silver chromium diselenide in P6_3/mmc by r²SCAN => computed minimum direct band gap 1.36 eV; vs lab value: AgCrSe2 (R3m): smallest direct gap 0.84 eV (film, 100 nm, optical absorption edge)
Nb2V3Ge in R-3m by r²SCAN => real part ε_1 of the complex permittivity for 633 nm light -0.50, imaginary part of the dielectric constant at a wavelength of 633 nm 34
HfRhPdAg in Pmmm by PBEsol => density of states within about 0.2 eV of the Fermi energy 0.190 states/eV per atom, ⟨v_F⟩ 3.735 10⁵ m/s, Hill-averaged shear modulus G_H 90.25 GPa, E_VRH 234.5 GPa, Hill-averaged Poisson ratio 0.299, longitudinal sound speed in the polycrystalline material 4.907 km/s
TaNbVO6 in P-31c by r2SCAN+U (remark: without LO-TO splitting) => top zone-centre optical mode 817 cm⁻¹